r²SCAN gives Au3 K3 P2 (space group No. 166) (temperature: 600, carriers: holes, doping: 19) a computed E_g (with SOC) of 1.07 eV. HSE06 (with r2SCAN's spin-orbit coupling added) predicts that half-Heusler lithium zinc antimonide (gap: HSE06, wavelength: 2000, thickness: 500) has a computed E_g (with SOC) of 0.96 eV and a computed direct–fundamental bandgap difference ΔE_g with spin-orbit coupling (SOC) of 0.53 eV. r2SCAN's bands with HSE06's correction to the gap (with spin-orbit coupling) gives calcite-type indium borate (temperature: 300, carriers: electrons, doping: 19) a computed E_g (with SOC) of 4.70 eV. When it is measured, the band gap is 5.4 eV (powder). derived from HSE06+D3 and from r2SCAN's bands fitted to HSE06's (with spin-orbit coupling) gives LuYCBr2 (space group P3m1) (temperature: 300, bands: hse06, carriers: electrons, doping: 19) a computed E_g (with SOC) of 1.47 eV. HSE06 (with r2SCAN's spin-orbit coupling added) predicts that AgTe (space group Pnma) (gap: HSE06, wavelength: 589, thickness: 30) has a computed E_g (with SOC) of 0.78 eV and a computed direct–fundamental bandgap difference ΔE_g with spin-orbit coupling (SOC) of 0.01 eV. In experiments on it, the band gap is 0.73 eV (orthorhombic). HSE06, changed by as much as spin-orbit coupling changes PBE's gives PtS2 (space group P21/c) (gap: HSE06, wavelength: 1550, thickness: 500) a computed E_g (with SOC) of 2.39 eV. As measured, PtS2 (P-3m1) has a band gap of 0.95 eV. r2SCAN's bands with HSE06's correction to the gap (with spin-orbit coupling) gives Cu2 Li1 O4 V1 (space group No. 82) (temperature: 900, carriers: electrons, doping: 19) a computed E_g (with SOC) of 2.22 eV. r2SCAN's bands with HSE06's correction to the gap (with spin-orbit coupling) predicts that Br1 Cl1 Rb1 (space group No. 139) has a computed E_g (with SOC) of 3.21 eV. derived from HSE06+D3 and from r2SCAN's bands fitted to HSE06's (with spin-orbit coupling) gives Mg2PoI2 (space group R-3m) (temperature: 300, bands: hse06, carriers: holes, doping: 19) a computed E_g (with SOC) of 0.88 eV. derived from HSE06 and from r2SCAN's bands fitted to HSE06's (with spin-orbit coupling) gives ZnAl2As4 (space group Pna21) (temperature: 300, bands: hse06, carriers: holes, doping: 19) a computed E_g (with SOC) of 1.87 eV. derived from HSE06+D3 and from r2SCAN's bands fitted to HSE06's (with spin-orbit coupling) gives tin diselenide (space group No. 137) (temperature: 300, bands: hse06, carriers: electrons, doping: 19) a computed E_g (with SOC) of 1.04 eV. Experimentally, SnSe2 (phase not stated) has a band gap of 1.0 eV (indirect, bulk). r2SCAN's bands with HSE06's correction to the gap (with spin-orbit coupling) gives Mg1 Te2 Zn1 (space group No. 122) (temperature: 300, carriers: electrons, doping: 19) a computed E_g (with SOC) of 2.54 eV. r2SCANh gives Ga15 In1 N16 (space group No. 156) a computed E_g (with SOC) of 2.83 eV, a volumetric mass density of 6.24 g/cm³ and a decomposition energy (negative if stable) of 16 meV per atom. HSE predicts that K7 Nb6 O21 Sb1 (space group No. 166) has a computed E_g (with SOC) of 3.08 eV.